Reported measurements

## Y3FeB7 (Cmcm, Z = 4, diffraction)
Measured results
volume of the conventional unit cell: 510.1 Å³, or 11.59 Å³ per atom

## Ba2DySbO6 (cubic, Fm-3m, Z = 4)
Measured results
volume of the conventional unit cell: 599.3 Å³, or 14.98 Å³ per atom

## MgFe2O4 (spinel, Fd-3m, 56 atoms per cell)
Measured results
volume of the conventional unit cell: 591.6 Å³, or 10.57 Å³ per atom

## Tl (hcp, P63/mmc, 2 atoms per cell, 298 K)
Measured results
volume of the conventional unit cell: 56.8 Å³, or 28.40 Å³ per atom

## PuNi5 (CaZn5 type, P6/mmm, 6 atoms per cell, Ni-rich)
Measured results
volume of the conventional unit cell: 81.49 Å³, or 13.58 Å³ per atom

## Yb4Os7Ge6 (U4Re7Si6 type, Im-3m, Z = 2)
Measured results
volume of the conventional unit cell: 569.3 Å³, or 16.74 Å³ per atom

## GaP (zincblende, F-43m, Z = 4, 900 K)
Measured results
volume of the conventional unit cell: 163.7 Å³, or 20.46 Å³ per atom

## CaTe (Fm-3m, 8 atoms per cell, powder, X-ray diffraction)
Measured results
volume of the conventional unit cell: 255.8 Å³, or 31.98 Å³ per atom

## PuO2 (Fm-3m, 12 atoms per cell, 298 K)
Measured results
volume of the conventional unit cell: 157.1 Å³, or 13.09 Å³ per atom

## MnCr2O4 (Fd-3m, 56 atoms per cell, 298 K, neutron powder diffraction)
Measured results
volume of the conventional unit cell: 600.3 Å³, or 10.72 Å³ per atom

## Li2MoO4 (R-3, hexagonal axes, Z = 18)
Measured results
volume of the conventional unit cell: 1707 Å³, or 13.55 Å³ per atom

## In6Ge2PtO9 (Fm-3m, 72 atoms per cell, 293 K, diffraction)
Measured results
volume of the conventional unit cell: 1018 Å³, or 14.14 Å³ per atom

## K2Se (CaF2 type, Fm-3m, 12 atoms per cell)
Measured results
volume of the conventional unit cell: 455.6 Å³, or 37.97 Å³ per atom

## PrO2 (fluorite type (C1), Fm-3m, Z = 4)
Measured results
volume of the conventional unit cell: 156.6 Å³, or 13.05 Å³ per atom

## KHF2 (F5_2 type, I4/mcm, Z = 4)
Measured results
volume of the conventional unit cell: 220 Å³, or 13.75 Å³ per atom

## Ce3WO6Cl3 (P63/m, 26 atoms per cell, single crystal, single-crystal XRD)
Measured results
volume of the conventional unit cell: 407.5 Å³, or 15.67 Å³ per atom